According to r2SCAN+rVV10, orthorhombic Sc(SeH)Se in #31 has a theoretical band gap of 1.1 eV.
At the HSE level, MgCoCrS4 in Imma shows a theoretical band gap of 1.9 eV.
At the DD-RSH-CAM level, orthorhombic AgCNS in #58 (-1.5% biaxial strain in the (001) plane) shows a theoretical band gap of 5.0 eV. Experimentally, AgCNS (C2/c) has a band gap of 3.4 eV (powder, nanostructure, diffuse reflectance).
At the rSCAN level, trigonal Ga₄B₂As₃Sb₃ in #156 shows a theoretical band gap of 0.0 eV.
At the r2SCANh level, orthorhombic Pb₃SnTe₄ in #65 shows a theoretical band gap of 0.9 eV.
According to HISS, tetragonal yttrium dicarbide in #139 (+2% uniaxial strain along [110], other dimensions held) has a theoretical band gap of 0.0 eV. When unstrained YC2 (CaC2 type (C11a), body-centred tetragonal, I4/mmm) is measured, the band gap is 0 eV (a metal, no gap).
At the HSE level, hexagonal CePdAs in #194 shows a theoretical band gap of 0.0 eV.
According to DD-r2SCANH with spin-orbit coupling, rhombohedral YSc(BO₃)₂ in #148 has a theoretical band gap of 8.3 eV.